DFT results

With HSE06, we obtain for Ag₂At₆CuLi₃ (P31m) a calculated band-gap energy of 2.16 eV.
Calculations on Ba₃Ca₂N₆Si₂ (C2/c) with r²SCAN yield a calculated band-gap energy of 1.98 eV.
With GW (G0W0 from r2SCAN), we obtain for ordered Cd₀.₅Zn₀.₅Se (Pmn2₁) a calculated band-gap energy of 2.09 eV. Experiment gives Cd0.5Zn0.5Se (alloy, F-43m) a band gap of 2.1 eV (experimental value quoted from Adachi's 2009 compilation).
With HSE06, we obtain for AlScSi (I4/mmm) a calculated band-gap energy of 0.00 eV.
Calculations on F₆TaTl (Fm-3m) with r2SCAN0 yield a calculated band-gap energy of 7.24 eV.
With r2SCAN+rVV10, we obtain for SnTe₃Th (P2₁/m) a calculated band-gap energy of 0.86 eV.
With PBEsol+SOC, we obtain for AgNiS₂ (P6₃/mmc) ((0001) plane strained biaxially by +2.25%) a calculated band-gap energy of 0.00 eV.
Calculations on At₃Cs₂Na (P-3m1) with r2SCAN-L yield a calculated band-gap energy of 3.17 eV.
Calculations on the (001) surface plane of CSiTi₃ (Pnma) (thickness t = 11.8 Å) with HISS yield a calculated band-gap energy of 0.00 eV.
Calculations on C5H6NO3P (Pna21) with HSE06 yield a calculated band-gap energy of 4.71 eV.
With HSE06, we obtain for Au₆HfPd (C2/m) (ordered C2/m structure with 50% unlike-atom pairs) a calculated band-gap energy of 0.00 eV.
Calculations on SrMgSbBr (R-3m) with r2SCAN+rVV10 yield a calculated band-gap energy of 1.83 eV.
With HSE06, we obtain for CoF₆Li₂Na (P1) a calculated band-gap energy of 4.31 eV.
Calculations on CaCu2SiAs (I4mm) (on the lattice of CaPd2SiAs) with LDA yield a calculated band-gap energy of 0.00 eV.
Calculations on Zn2NiCu (P4/mmm) with HSE06 yield a calculated band-gap energy of 0.00 eV.
Calculations on ordered InTe₀.₅Se₀.₅ (P3m1) (ordered P3m1 structure with 17% unlike-atom pairs) with HSE06+D3 yield a calculated band-gap energy of 0.86 eV.
Calculations on Co₃Ti (Fm-3m) with r²SCAN yield a calculated band-gap energy of 0.00 eV.
With r2SCAN+D3(BJ)-ATM, we obtain for Br₂C₁₈F₁₀N₂S₂ (P2₁/c) (2 GPa) a calculated band-gap energy of 2.07 eV.
Calculations on Bi₃Ca₂Sn₃ (P-62m) with r2SCAN+rVV10 yield a calculated band-gap energy of 0.00 eV.
With HSE12s, we obtain for CoFe₈Ni₃ (C2/m) a calculated band-gap energy of 0.00 eV.
With HSE06, we obtain for MoNb₄SSe₉ (R3m) a calculated band-gap energy of 0.00 eV.
Calculations on CrLiTe₂ (Fd-3m) with HSE06 (remark: without spin-orbit coupling) yield a calculated band-gap energy of 0.23 eV.
With HSE06, we obtain for Ba₄O₈Pd₂Ti (Immm) a calculated band-gap energy of 1.69 eV.
With HSEsol+SOC, we obtain for Al₃NiPdPtZr₃ (P-6) a calculated band-gap energy of 0.00 eV.
With r²SCAN, we obtain for Ba₂Ga₄Rh₅ (Fmmm) a calculated band-gap energy of 0.00 eV.
Calculations on B₂Ni₂Ta (I4/mmm) with r2SCAN+rVV10 yield a calculated band-gap energy of 0.00 eV.
With HSE06, we obtain for I₄Pu (P-1) a calculated band-gap energy of 0.32 eV.
With HSE06, we obtain for AlIn₄LiS₈ (F-43m) a calculated band-gap energy of 2.12 eV.
Calculations on ordered AlP₀.₈As₀.₂ (Imm2) (8 GPa) with HSE06 yield a calculated band-gap energy of 1.95 eV.
With HSE06, we obtain for LiMg₈Pd₂Pt₄Zn (P2/m) a calculated band-gap energy of 0.00 eV.
With HSE06, we obtain for H₆K₂NaRh (P-3m1) a calculated band-gap energy of 4.46 eV.
Calculations on ordered LiSn₀.₅Si₀.₅S₂ (I-42m) with HSE06 yield a calculated band-gap energy of 2.53 eV.